| crystal | space group | system | lab value | theory | remark | result |
|---|---|---|---|---|---|---|
| ScHf4TaGe4 | Pm | - | - | r²SCAN | - | modulus of rigidity 92 GPa; elastic modulus 228 GPa |
| Pb4SrTe5 | R-3m | +1.6% biaxial strain in the (0001) plane, other dimensions held | - | GGA-PBEsol | - | effective mass of electrons 0.16 mₑ |
| Al2O3 | C2/m | - | Al2O3 (R-3c): band gap 9.0 eV | HSE | - | calculated direct band gap 5.59 eV |
| CaLaPd4Ga2 | P-6m2 | - | - | r²SCAN | - | incompressibility 76 GPa |
| Cs2Pb2STe2 | C2/m | (010) surface, t_film = 10.5 Å | - | GAM | doubtful: it includes the strain energy of another functional's geometry | surface energy σ 0.2 J/m² |
| LaRu2GeP | I4mm | - | - | r²SCAN | - | E_f -1.0 eV atom⁻¹ |
| ScIrCoGe | F-43m | under an applied pressure of 15 GPa | - | LDA | - | atomic volume 13 Å^3/atom |
| In4CrCl7 | C2/m | - | - | HSE | - | maximum absolute site-projected moment within Cr spheres 3.16 Bohr magnetons |
| Cu4Fe2O5 | I-42d | - | - | r2SCAN+U | - | magnetic moment 0.0 Bohr magnetons per atom |
| CeCoH6 | R-3m | - | - | r²SCAN | - | hydrogen 1s occupation number per atom 1.1; normalized first moment of the occupied H 1s projected density of states about the VBM -4.51 eV |
| MgNiSi | Pnma | - | - | r²SCAN | - | average QTAIM atomic volume of Mg 5.6 Å³; average QTAIM atomic volume of Ni 16.7 Å³; average QTAIM atomic volume of Si 19.9 Å³ |
| Cs4PbO4 | P21/c | - | - | r2SCAN+rVV10 | - | ΔE_hull 0.0 meV per atom; cohesive energy Ec 3.38 eV atom⁻¹; ρ 5.72 g/cm3; DFT+SOC formation energy -1.408 eV atom⁻¹ |
| C6H4N2Se | P21/c | - | volume 12.63 Å³/atom (291 K, diffraction) | r2SCAN+rVV10 | - | atomic volume 12 Å^3/atom |
| HfSiO4 | - | K migration by the interstitial mechanism, zircon-type, charge +1 | - | CCSD(T) embedded in RPA+ | this method missed its lab check | migration barrier along [0 0 1] 0.03 eV |
| Ca3Ni2Sn7 | Cmmm | - | - | r²SCAN | - | Ca 3d partial density of states at the Fermi level per eV per Ca atom 0.32; Ni 3d partial density of states at the Fermi level per eV per Ni atom 0.49; Sn 5s partial density of states at the Fermi level per eV per Sn atom 0.081; Sn 5p partial density of states at the Fermi level per eV per Sn atom 0.41 |
| GaAlF6 | R-3 | (11-20) surface | - | r²SCAN | - | surface energy σ 1.0 J/m² |
| rock-salt NbN(100)/trigonal CaCd2Sb2(0001) | - | - | - | r2SCAN+rVV10 | - | shortest interatomic distance across the interface 2.40 Å; interface dipole (ID) -0.49 eV |
| Y2MnO2Se2 | C2/m | - | - | r2SCAN with spin–orbit coupling | - | magnetic anisotropy energy density 0.25 MJ/m³; anisotropy energy E_ani 0.20 meV per magnetic atom |
| γ-BiB3O6 | P21/c | interstitial O | - | DD-RSH-CAM | - | (0/+) thermodynamic transition level above the valence band edge 1.61 eV; (0/+) thermodynamic transition level below the conduction band edge 4.44 eV; (2-/0) thermodynamic transition level above the valence band edge 3.89 eV; (2-/0) thermodynamic transition level below the conduction band edge 2.16 eV |
| BaMgIn3 | I-4m2 | biaxially strained by -0.5% in the (001) plane | - | r²SCAN | - | average DOS within approximately ±0.2 eV of the Fermi level 0.301 states/eV per atom; strain energy 0.361 meV per atom; average in-plane stress (σxx + σyy)/2 (tensile > 0) -0.400 GPa |
| cubic diamond (C) | - | substitutional P atom next to a C vacancy (P_C–V_C) | - | HSE | - | (0/+) thermodynamic transition level above the valence band edge 0.22 eV; (0/+) thermodynamic transition level below the conduction band edge 5.08 eV; (-/0) thermodynamic transition level above the valence band edge 0.97 eV; (-/0) thermodynamic transition level below the conduction band edge 4.34 eV |
| Ba3Pd2P2 | Immm | - | - | r2SCAN+rVV10 | - | reflectance at 450 nm 36 %; reflectance at 550 nm 41 %; reflectance at 633 nm 39 %; reflectance at 650 nm 38 % |
| Eu3VO6 | Cmc21 | 151Eu Mössbauer spectrum | - | r²SCAN | - | ⟨δ⟩ relative to EuF3 -6.3 mm/s |
| CdCN2 | R-3m | Li atom occupying a Cd lattice site (Li_Cd) | - | r2SCAN with HSE06 band edges | - | (-/0) thermodynamic transition level above the valence band edge 0.09 eV; (-/0) thermodynamic transition level below the conduction band edge 3.54 eV |